Simulation summary

hcp zinc metal by GGA-PBE -> mean density of states in a window of roughly ±0.2 eV centred on EF 0.184 states/eV per atom, average Fermi velocity 15.03 10⁵ m/s
RhPtAl2 [P4/mmm] by GGA-PBE -> volume 14.1 Å³ per atom
AlSb on GaSb at +1.5% strain, cation first by GGA-PBEsol -> absolute barrier strain 0.742 %
Y2C [R-3m], +4.5% biaxial strain in the (0001) plane, other dimensions held by GGA-PBEsol -> electrical resistivity at 300 K 77.3 uOhm cm [measured: unstrained Y2C (R-3m): resistivity = 446 μΩ cm (293 K)]
Cd1 I4 V1 [Cm] by r²SCAN+rVV10 -> density ρ 4.54 g/cm³, E_compound − E_competing phases 58 meV/atom, cohesive energy (E_coh) 2.74 eV per atom
Pd2 Zn1 Zr1 [Fm-3m] by r²SCAN -> density ρ 9.41 g/cm³, cohesive energy (E_coh) 4.51 eV per atom, electronic DOS g(EF) 0.57 per eV per atom
NH4B5O8·4H2O [I-4] by r²SCAN+rVV10 -> density ρ 1.32 g/cm³, E_compound − E_competing phases 64 meV/atom, cohesive energy (E_coh) 4.87 eV per atom [measured: NH4B5O8(H2O)4 (Aea2): density = 1.58 g/cm³ (298 K)]
Fe2 O12 Sr3 W2 [P-4] by r²SCAN+U -> calculated smallest direct gap 1.95 eV
CdCl2-type CdBr2 [R-3m], +2.4% biaxial strain in the (0001) plane by rev-vdW-DF2 -> volume 29.9 Å³ per atom
ReC [P-6m2] by r²SCAN -> E_f 0.19 eV per atom
ZnSi4P4Br2 [Pm] by HSE06 -> calculated smallest direct gap 0.88 eV
B1 Ga1 P1 Sb1 [P3m1] by GGA-PBEsol -> wavenumber of the lowest-lying optical phonon at the Brillouin zone centre (negative if imaginary) 73.74 1/cm
Sb1 Zr1 [Cmcm] by r²SCAN -> root mean square Fermi velocity 2.35 10⁵ m/s
HoCuS2 [Pnma] by r²SCAN -> density ρ 5.96 g/cm³, E_compound − E_competing phases -10 meV/atom
WC-type molybdenum monocarbide, at 10 GPa by GGA-PBEsol -> cell length a 2.864 angstrom, c lattice constant 2.787 angstrom, density ρ 9.056 g/cm³, ⟨dNN⟩ 2.162 angstrom, shortest bond length from C to its first coordination sphere 2.162 angstrom, longest C–X distance (X = first-shell neighbor) 2.162 angstrom [measured: MoC (B_h, P-6m2) at ambient pressure: a = 2.903, c = 2.82 Å; MoC (γ, hexagonal, P-6m2) at ambient pressure: density = 8.65 g/cm³]
Bi1 Pd1 [P63/mmc] by GGA-PBEsol -> density ρ 11.84 g/cm³, ⟨dNN⟩ 2.828 angstrom, cell length a 4.253 angstrom, c lattice constant 5.648 angstrom, average nearest-neighbor distance at the 6-coordinate Bi site 2.832 angstrom [measured: density = 11.88 g/cm³ (sobolevskite, X-ray density), a = 4.23, c = 5.69 Å (sobolevskite)]
Ba2 Ir1 O6 Y1 [Fm-3m] by r²SCAN -> calculated electronic band gap 0.00 eV
I1 Mo1 P1 [P63mc], two-dimensional (2D) nanosheet, layer count 3 by r²SCAN+D3(BJ) -> energy of cleavage 1.04 J/m²
Ni1 O4 Re1 [P21/c] by r²SCAN+U (remark: the magnetic order is undecided) -> net magnetization 0.23 μ_B/atom
MgSb2 [I4/mcm] by GGA-PBEsol -> density ρ 6.013 g/cm³, ⟨dNN⟩ 2.914 angstrom, cell length a 6.949 angstrom, c lattice constant 6.127 angstrom, average nearest-neighbor distance at the 10-coordinate Mg site 3.073 angstrom
NaCu3Te2 [R-3m] by r²SCAN, of the electrons alone -> refractive index n 3.173
ullmannite nickel antimonide sulfide by r²SCAN+rVV10 -> volume 17.2 Å³ per atom [measured: volume = 17.41 Å³/atom (diffraction)]
silver chromium diselenide (AgCrSe2) [R3m], element: Cr by r²SCAN+U+V (U and V by linear response) -> maximum local magnetic moment (r2SCAN+U+V) 3.34 μB
anatase titania by GGA-PBE -> hole effective mass mh* harmonically averaged over directions 1.492 m0 [measured: hole mass = 0.8 m_e (anatase, 298 K)]